DFT results

Within DFT-r2SCAN, the (0 1 0) face of AsGePZn in Cc, no. 9 (AsGePZn termination above AsGePZn) is found to have a Ge surface-atom displacement along the outward normal, referenced to the slab center of -0.42 angstrom, a P surface-atom displacement along the outward normal, referenced to the slab center of 0.07 angstrom, an As surface-atom displacement along the outward normal, referenced to the slab center of 0.38 angstrom and a Zn surface-atom displacement along the outward normal, referenced to the slab center of -0.46 angstrom.

Within r²SCAN+U+rVV10, Rb2AgFeCl6 in Fm-3m is found to have an E(VB) − E(VB−1) in the spin channel of the valence-band maximum of 0.66 eV.

C20H28Ag2N4O10S2 in P-1, no. 2 was studied in DFT-HSE06, where its computed bandgap equals 3.66 eV.

Er5Si3 in P63/mcm was studied in r²SCAN+rVV10, where its bulk modulus K equals 83 GPa.

Ra2PoO4 in I4/mmm was studied in DFT-r2SCAN, where its E_above_hull equals 0.0 meV per atom, its cohesive energy E_c equals 4.46 eV atom⁻¹, its density equals 8.75 g/cm³ and its E_form (SOC) equals -2.017 eV atom⁻¹.

MgMnZr2 in P4/mmm, no. 123 was studied in DFT-r2SCAN, where its magnitude of the Zr quadrupole coupling constant equals 10.7 MHz, its highest Zr NQR frequency equals 3.20 MHz, its EFG tensor eigenvalue V_zz for Mn equals -2.84 ×10²¹ V/m², its η_Q(Mn) equals 0.00, its magnitude of the Mn quadrupole coupling constant equals 22.6 MHz and its highest Mn NQR frequency equals 6.79 MHz.

antiperovskite Fe3NSn in Pm-3m, no. 221 was studied in DFT-r2SCAN, where its Fe magnetic moment equals 2.14 Bohr magnetons, its Sn magnetic moment equals -0.10 Bohr magnetons and its N magnetic moment equals 0.06 Bohr magnetons.

Within r²SCAN+rVV10 with HSE06 band edges, monolayer PdSe2 on HfN(100) (remark: the sheet didn't stay whole; this method failed a lab check: a barrier's change between two contacts, against spectra) is found to have an E_c − E_F at the interface of 1.11 eV and an E_F − E_v at the interface of 1.14 eV.

AsBa2KO in P4/mmm, no. 123 was studied in r²SCAN+rVV10, where its splitting of the top two valence bands equals 0.00 eV.

MnNi6In in P4/mmm (on the lattice of MnPd6In) was studied in MS2, where its electronic DOS in a window of about ±0.2 eV centered on the Fermi energy equals 0.577 states/eV per atom, its degree of spin polarisation around E_F equals -37.33 % and its largest on-site spin moment equals 3.890 Bohr magnetons.

Within r²SCAN+rVV10, a configurationally random alloy of V0.25Bi1.75Te3 in R-3m, no. 166 is found to have a mean abs. μ_spin in V spheres of 2.15 Bohr magnetons.

Within r²SCAN+rVV10, ClPSi in R3m, no. 160 is found to have a layer exfoliation energy of 13.0 meV/Å^2.

P2Cl4 in P21/c was studied in DFT-HSE06, where its computed E_g (direct) equals 2.92 eV.

Within r²SCAN with spin–orbit coupling, holes in O8Sn3Sr2 in C2/m, no. 12 (remark: The holes are so heavy that they may hop rather than move in bands, which the calculation assumes) is found to have a Seebeck coefficient at 300 K and a carrier concentration of 1e+18 cm⁻³ of 753 μV K⁻¹, a Seebeck coefficient at 300 K and a carrier concentration of 1e+19 cm⁻³ of 554 μV K⁻¹, a Seebeck coefficient at 300 K and a carrier concentration of 1e+20 cm⁻³ of 356 μV K⁻¹ and a Seebeck coefficient at 300 K and a carrier concentration of 1e+21 cm⁻³ of 163 μV K⁻¹.

Within r²SCAN+U, pyrochlore Mn2O7Y2 is found to have an elastic shear modulus of 121 GPa and an elastic modulus of 303 GPa.

A V_{Ca}^0 center in CaRhSn2 in Cmcm, no. 63 (Ca-rich conditions) was studied in DFT-r2SCAN, where its formation energy without structural relaxation equals 2.77 eV and its net magnetic moment change Δμ equals 0.0 Bohr magnetons.

Within r²SCAN with HSE06 band edges, Al on Sn's site in Mg2SnGeN4 in Pmn21 (remark: further charges may be stable) is found to have a number of unpaired electrons (q = 0) of 1 and a number of unpaired electrons (q = -1) of 0.00.

Cr9Si2O15(CH3)2(BO3) in P-1, no. 2 was studied in r²SCAN+U+rVV10, where its elastic shear modulus equals 34 GPa and its elastic modulus equals 84 GPa.

Within r²SCAN shifted to the HSE06 gap, AlGeKO4 in P63, no. 173 is found to have a direct optical absorption onset E_onset at 1 μm⁻¹ of 6.61 eV, a computed optical absorption onset relative to E_g of 0.91 eV, a direct optical absorption onset E_onset at 10 μm⁻¹ of 6.99 eV, an α at 589 nm (direct transitions only) of 0.00 per μm and an ideal solar cell efficiency for a 0.5 μm thick absorber with direct absorption only of 0.0 %.

Within r²SCAN+rVV10, Ge2SbTe3Y6 in C2/m, no. 12 is found to have a real relative permittivity (n² − k²) at 633 nm of 7.7 and an imaginary dielectric function ε_2(633 nm) of 11.

Within PET-MAD-S 1.6 (machine-learned potential), S6SeSn7 in R-3, no. 148 (ε_biax = +1.5% in the (11-20) plane) is found to have an atomic volume of 25.8 Å³ per atom.

AgIr2Y2 in Immm, no. 71 was studied in DFT-PBEsol, where its bulk modulus K equals 129 GPa.

Within r²SCAN with independent particles and HSE06's gap, at long wavelengths, β-trigermanium tetranitride in P63/m, no. 176 is found to have an independent-particle birefringence Δn in the long-wavelength limit of 0.027 and a long-wavelength refractive index (IPA) of 2.08. Measurements on Ge3N4 (Fd-3m) find a refractive index of 2.4 (Brillouin scattering combined with laser ultrasonics).

NiPtSi2 in Pm, no. 6 (ε_biax = -0.8% in the (001) plane) was studied in DFT-r2SCAN, where its computed bandgap equals 0.00 eV.